[r2SCAN meta-GGA] CaNb₃O₈ in Cm: cell volume per atom = 14 Å^3/atom
[HISS] Cu₂In₂SnSb in P4̄m2: cell volume per atom = 22 Å^3/atom
[r2SCAN meta-GGA] B₅PBi₂Sb₂ in I4̄m2: cell volume per atom = 18 Å^3/atom
[HSE06 hybrid DFT] HfTi₃O₈ in Immm, +1.6% [100] uniaxial strain: cell volume per atom = 11 Å^3/atom
[r²SCAN+rVV10] Hf8SiC3 in R-3m: cell volume per atom = 18 Å^3/atom
[r2SCAN meta-GGA] Ba₂Pd₆GaAs in R3̄m: cell volume per atom = 22 Å^3/atom
[PET-MAD-S 1.6 (machine-learned potential)] low quartz (SiO₂): cell volume per atom = 13 Å^3/atom [measured: volume = 12.56 Å³/atom (diffraction)]
[r²SCAN+U] VSiO3 in C2/c: cell volume per atom = 11 Å^3/atom
[r2SCAN meta-GGA] KNaGa₂H₈ in R3̄m: cell volume per atom = 13 Å^3/atom
[r²SCAN+SOC] LaCuGe in P-6m2: cell volume per atom = 22 Å^3/atom
[r2SCAN meta-GGA] Ag₃NbS₃Te in R3m: cell volume per atom = 29 Å^3/atom
[r²SCAN+U+rVV10] CuTa₂F₁₂ in P1̄: cell volume per atom = 13 Å^3/atom
[PET-OMat-S (machine-learned potential)] Sc2InN3 in P-3m1, -0.5% uniaxial strain along [0001]: cell volume per atom = 12 Å^3/atom
[r²SCAN+rVV10] Mg₅O(OH)₈ in P3̄m1: cell volume per atom = 8 Å^3/atom
[DFT-LDA] Pt₂SeS in Fmmm, -2.25% [100] uniaxial strain: cell volume per atom = 19 Å^3/atom
[DFT (PBEsol)] cubic perovskite TlNiF₃ (remark: not the ground state): cell volume per atom = 13 Å^3/atom